Computed values

According to DFT (r2SCAN), K2YbHgF6 (C2) has a magnetization M of 0.0 μB/atom.
According to DFT (r2SCAN), Y3AgAu (Cmcm) has a magnetization M of 0.0 μB/atom.
At the DFT (r2SCAN) level, Y12Co6Al (Im-3) shows a magnetization M of 0.1 μB/atom.
According to DFT (r2SCAN), Sr2CoScAsO3 (P4/nmm) has a magnetization M of 0.1 μB/atom.
According to DFT (r2SCAN), V11Co (Immm) has a magnetization M of 0.1 μB/atom.
Experimentally, UCu2Si2 (I4/mmm) has a saturation moment per atom of 0.31 μB (single crystal, 4.2 K, magnetisation). At the DFT (r2SCAN) level, UCu2Si2 (I4/mmm) shows a magnetization M of 0.0 μB/atom.
At the DFT (r2SCAN) level, Fe4Rh5Pt (P4/mmm) shows a magnetization M of 1.9 μB/atom.
At the mBEEF level, Ag2CoSiTe4 (I-42m) shows a magnetization M of 0.4 μB/atom.
At the DFT (r2SCAN) level, Y6VO12 (R-3) shows a magnetization M of 0.1 μB/atom.
At the DFT (r2SCAN) level, TiGeO3 (R-3) shows a magnetization M of 0.0 μB/atom.
According to PBE+D3, Pt2B (P63/mmc) has a magnetization M of 0.0 μB/atom.
According to DFT (r2SCAN), TiCo3 (I4/mmm) has a magnetization M of 0.9 μB/atom.